Calculated properties

* Sr₆MnO₈ (space group #225): r2SCAN+U MFA critical temperature T_c 1.1 K, Curie-Weiss temperature θ_CW -3.2 K, bandwidth of spin-wave excitations 0.36 meV, speed of the fastest magnons 0.27 km s⁻¹
* Ti₄Ni₂In₅ (space group #10): r2SCAN MFA critical temperature T_c 178 K
* MoO(PO4) (space group P4/n): r2SCAN+U+rVV10 MFA critical temperature T_c 8.2 K, Curie-Weiss temperature θ_CW 8.2 K; vs measured: Curie-Weiss temperature = -6 K (give or take 1, along c, from the magnetic susceptibility, on a single crystal)
* CaCr₄(PO₄)₄ (space group #1): r2SCAN+U MFA critical temperature T_c 73 K, Curie-Weiss temperature θ_CW -51 K, bandwidth of spin-wave excitations 13 meV
* La₂CrN₃ (space group #71): r2SCAN MFA critical temperature T_c 1200 K, Curie-Weiss temperature θ_CW 363 K
* GeV₂O₄F₂ (space group #62): r2SCAN MFA critical temperature T_c 193 K, Curie-Weiss temperature θ_CW -118 K, speed of the fastest magnons 16 km s⁻¹
* CrIr₂ (space group #62): r2SCAN (remark: The state that began with all its spins parallel has moments of quite other sizes, and lies 108 meV per spin above this order in r2SCAN, which is far less than in the model. So its spins don't follow the model, and none of these values can be relied on) MFA critical temperature T_c 740 K, Curie-Weiss temperature θ_CW -1090 K, bandwidth of spin-wave excitations 309 meV
* HfTi₂Te₄ (space group #12): r2SCAN MFA critical temperature T_c 167 K, Curie-Weiss temperature θ_CW 167 K, bandwidth of spin-wave excitations 162 meV
* Sr₂FeScO₅ (space group #36): r2SCAN MFA critical temperature T_c 524 K, Curie-Weiss temperature θ_CW -528 K, bandwidth of spin-wave excitations 58 meV, speed of the fastest magnons 29 km s⁻¹
* Ni₄FeS₄ (space group #121): r2SCAN MFA critical temperature T_c 725 K, Curie-Weiss temperature θ_CW 725 K, bandwidth of spin-wave excitations 203 meV
* Li₂MnV(PO₄)₂(OH)₂ (space group #2): r2SCAN+U MFA critical temperature T_c 81 K, Curie-Weiss temperature θ_CW 64 K, bandwidth of spin-wave excitations 31 meV, speed of the fastest magnons 0.90 km s⁻¹
* V4O5F7 (space group P1): r2SCAN+U MFA critical temperature T_c 148 K, Curie-Weiss temperature θ_CW 119 K, bandwidth of spin-wave excitations 155 meV, speed of the fastest magnons 5.3 km s⁻¹, min. magnon speed 0.64 km s⁻¹
* KCaFeCl₅ (space group #15): r2SCAN+U+rVV10 MFA critical temperature T_c 1.3 K, Curie-Weiss temperature θ_CW -1.4 K, bandwidth of spin-wave excitations 0.20 meV